First-principles data

Calculations on PbTa₂O₆ (lead metatantalate) (P3̄1m, No. 162) with LDA yield an elastic tensor component C13 of 67.14 GPa, an elastic tensor component C33 of 105.2 GPa, an elastic tensor component C44 of 44.42 GPa, a ν (Hill average) of 0.312, a longitudinal acoustic velocity (polycrystalline average) of 4.492 km s⁻¹ and a transverse acoustic velocity v_T in polycrystalline form of 2.350 km s⁻¹.
With r2SCAN+rVV10, we obtain for Y₅GeSi₂ (Cmcm, No. 63) a crystallographic density D_x of 4.82 g cm⁻³, an energy relative to competing phases of 0 meV per atom, an atomization energy per atom of 5.28 eV per atom and a density of states at the Fermi level of 0.50 per eV per atom.
Calculations on γ-TiAl (P4/mmm) with r²SCAN (remark: without LO-TO splitting) yield a highest phonon wavenumber at q = 0 (without LO–TO splitting) of 316 cm^-1.
With PET-MAD (on structures that it relaxed, not DFT), we obtain for a (0001) slab of In₂Hf₄N₃ (R3̄m, No. 166) an E_a(H₂(g) dissociative adsorption, MLIP//MLIP) of 0.91 eV.
With LDA, we obtain for a 2D slab of WSSe (R3m, No. 160) (4-layer slab) an energy of cleavage of 0.27 J m⁻².
Calculations on Pb₂CrO₅ (dilead chromate oxide) (C2/m, No. 12) with GGA-PBE yield a crystallographic density D_x of 6.58 g cm⁻³, an energy relative to competing phases of -37 meV per atom and an atomization energy per atom of 4.78 eV per atom. Experiment gives it a density of 7.01 g/cm³ (phoenicochroite).
Calculations on NdTiNbO₆ (P2₁/c, No. 14) with r²SCAN yield an ε_s of 56.3. Measurements on NdTiNbO6 (aeschynite, Pnma) find a static permittivity of 52 (ceramic, at microwave frequency).
Calculations on Li2PbO3 (C2/c) with a calculation of effective masses (r2SCAN on HSE06+D3's structure, without spin-orbit coupling) yield an avg. m_h* of 1.32 m₀, an electron density-of-states effective mass of 0.39 m₀, a minimum directional electron effective mass of 0.33 m₀, a largest principal value of the conduction-band effective mass tensor of 0.46 m₀, an energy of the next band above the CBM at the same k-point, relative to the CBM of 3.91 eV and a density of states effective mass of holes m_dh of 2.48 m₀.
Calculations on a 2D slab of SnSb₂Te₄ (R3̄m, No. 166) (2-layer slab) with r2SCAN+rVV10 yield an energy of cleavage of 0.31 J m⁻².
Calculations on TiNbCu₄ (F4̄3m, No. 216) with LDA yield a density of states N(E) averaged over approximately E_F ± 0.2 eV of 1.317 states/eV per atom, a spin polarisation near the Fermi level of 13.35 % and a maximum local spin moment of 0.855 μ_B.
With r²SCAN, we obtain for WC (Fm-3m) a ΔH_f of 0.32 eV per atom. Experimentally, WC (P-6m2) has a formation enthalpy of -40.54 kJ/mol, or -0.2101 eV/atom (298 K).
Calculations on a substitutional Cl impurity at the B site in ZrTaB₂ (R3̄m, No. 166) (with 25% chlorine) with optB88-vdW yield a density of states N(E) averaged over approximately E_F ± 0.4 eV of 0.488 states/eV per atom.
With r2SCAN0, we obtain for K₂MgF₄ (I4/mmm, No. 139) a ΔH_f of -3.46 eV per atom.
With GGA-PBE, we obtain for LaMg₂ (Fd3̄m, No. 227) (keeping the LaAl₂ lattice) a density of states N(E) averaged over approximately E_F ± 0.2 eV of 0.684 states/eV per atom.
With r2SCAN+U, we obtain for CaMnO3 (R-3) a maximum on-site magnetic moment of 2.64 μ_B, a volume magnetization μ_0M of 0.00 T and an E(lowest non-FM order) − E(FM) of -22 meV per magnetic atom. When CaMnO3 (Pnma) is measured, the ordered moment is 2.6 μB (for Mn).
Calculations on a neutral vacancy on the O sublattice in CuO (copper monoxide) (P4₂/mmc, No. 131) (32-site supercell) with vdW-DF-C09 yield a density of states N(E) averaged over approximately E_F ± 0.4 eV of 0.553 states/eV per atom.